DFT results

Q: What does r²SCAN+rVV10 give for tetragonal Tl2HgSnTe4 [I-42m]?
A: The B0 is 27 GPa.

Q: What does r²SCAN+rVV10 give for tetragonal AgAu2InTe4 [I-42m]?
A: The B0 is 55 GPa.

Task: estimate the r²SCAN result for tetragonal MoPd4Pt4 [I4/mmm].
Answer: B0 244 GPa

Task: estimate the PBE+U result for pyrite-type MnS2.
Answer: B0 60 GPa
In experiments on it, the bulk modulus is 65.9 GPa (pyrite, powder, 300 K, synchrotron XRD in diamond anvil cell).

Task: estimate the MACE-MPA-0 (machine-learned potential) result for tetragonal IrPtCu [P4/nmm].
Answer: B0 235 GPa

Task: estimate the r²SCAN result for hexagonal Sc2VFe3 [P63/mmc].
Answer: B0 98 GPa

Task: estimate the r²SCAN result for rhombohedral Ag6ZrF12 [R-3].
Answer: B0 60 GPa

Q: What does PBEsol give for cubic Cr6SnP [Pm-3]?
A: The B0 is 186 GPa.

Q: What does r²SCAN give for Au3Ge4 [C2/m]?
A: The B0 is 92 GPa.

Task: estimate the r²SCAN result for orthorhombic LaPtAl [Pnma].
Answer: B0 98 GPa

Task: estimate the r²SCANh result for hexagonal CuH [P63mc].
Answer: B0 115 GPa
When it is measured, the bulk modulus is 72.5 GPa (298 K, DAC XRD compression).

Q: What does r²SCAN give for orthorhombic Ta5Pd [Cmmm]?
A: The B0 is 208 GPa.

Task: estimate the r²SCAN result for Ti4RhPd [P4/mmm].
Answer: B0 162 GPa

Q: What does r²SCAN give for orthorhombic MgTi3N [Cmcm]?
A: The B0 is 105 GPa.

Q: What does r²SCAN give for MgCu [Pm-3m]?
A: The B0 is 77 GPa.

Task: estimate the r²SCAN result for orthorhombic Mg6IrCu5 [Cmmm].
Answer: B0 87 GPa